DFT results

Formula & Space group & Functional & Result & measured \\
\hline
1T-SSeV & - & PBEsol+DMFT & γ$_{el}$ 10.299 mJ/(mol K²) & - \\
Nb$_3$O$_6$Zr & R$\bar{3}$, No. 148 & r²SCAN & vibrational entropy S$_{vib}$ at T = 50 K 7 J/(mol K); vibrational entropy S$_{vib}$ at T = 100 K 33 J/(mol K); vibrational entropy S$_{vib}$ at T = 200 K 107 J/(mol K); vibrational entropy S$_{vib}$ at T = 298 K 176 J/(mol K); vibrational entropy S$_{vib}$ at T = 600 K 326 J/(mol K); vibrational entropy S$_{vib}$ at T = 1000 K 448 J/(mol K) & - \\
A15 V3Ge & Pm-3n & PBEsol+DMFT & γ$_{el}$ 23.920 mJ/(mol K²) & Sommerfeld coefficient 30 mJ/(mol K²) \\
Al$_8$CoIrPt$_4$ & C2/m, No. 12 & PBEsol+DMFT & γ$_{el}$ 5.66 mJ/(mol K²) & - \\
Ce$_2$RbS$_6$ & Immm, No. 71 & r2SCAN+rVV10 & convex hull distance ΔE$_{hull}$ 0.0 meV per atom; E$_{coh}$ per atom 4.83 eV/atom; electronic density of states at the Fermi level N(E$_F$) 0.52 per eV per atom; bare electronic specific heat coefficient γ 11.07 mJ/(mol K²); mass per unit volume 3.97 g/cc & - \\
CaYCu2Si4 & Amm2 & r²SCAN & convex hull distance ΔE$_{hull}$ 54 meV per atom; E$_{coh}$ per atom 4.61 eV/atom; electronic density of states at the Fermi level N(E$_F$) 0.24 per eV per atom; bare electronic specific heat coefficient γ 4.40 mJ/(mol K²); mass per unit volume 4.47 g/cc & - \\
alpha-Cr & - & r²SCAN & coefficient of linear expansion at 300 K averaged over the three principal axes 6.075 ×10⁻⁶ K⁻¹; Grüneisen parameter at 300 K 1.578; isobaric heat capacity C$_p$ at T = 300 K 22.41 J/(mol K); entropy S at T = 298.15 K 21.84 J/(mol K) & linear thermal expansion coefficient 6.2 10⁻⁶/K (298 K, wrought), Grüneisen parameter 0.9, heat capacity 23.3 J/(mol K) (bcc, 293 K), standard entropy 23.8 J/(mol K) (298.15 K, evaluated compilation) \\
Zr3Pt4Zn2 & C2/m & r²SCAN & convex hull distance ΔE$_{hull}$ 88 meV per atom; E$_{coh}$ per atom 5.67 eV/atom; electronic density of states at the Fermi level N(E$_F$) 0.58 per eV per atom; bare electronic specific heat coefficient γ 12.33 mJ/(mol K²); mass per unit volume 12.4 g/cc; DFT+SOC formation energy -0.901 eV/atom & - \\
Ca$_8$MgSr$_2$ & P4/mmm, No. 123 & r²SCAN & convex hull distance ΔE$_{hull}$ 83 meV per atom; E$_{coh}$ per atom 1.93 eV/atom; electronic density of states at the Fermi level N(E$_F$) 1.20 per eV per atom; bare electronic specific heat coefficient γ 31.1 mJ/(mol K²); mass per unit volume 1.74 g/cc & - \\
In$_3$IrMg$_3$Ni$_2$ & P$\bar{6}$2m, No. 189 & PBEsol+DMFT & γ$_{el}$ 10.170 mJ/(mol K²) & - \\
Ca2Au2In & Immm & r²SCAN & convex hull distance ΔE$_{hull}$ 39 meV per atom; E$_{coh}$ per atom 3.45 eV/atom; electronic density of states at the Fermi level N(E$_F$) 0.48 per eV per atom; bare electronic specific heat coefficient γ 5.65 mJ/(mol K²); mass per unit volume 7.94 g/cc; DFT+SOC formation energy -0.773 eV/atom & - \\
CoLa$_8$Pd$_2$ & C2/m, No. 12 & r²SCAN & convex hull distance ΔE$_{hull}$ 42 meV per atom; E$_{coh}$ per atom 4.34 eV/atom; electronic density of states at the Fermi level N(E$_F$) 0.85 per eV per atom; bare electronic specific heat coefficient γ 22.0 mJ/(mol K²); mass per unit volume 6.53 g/cc & - \\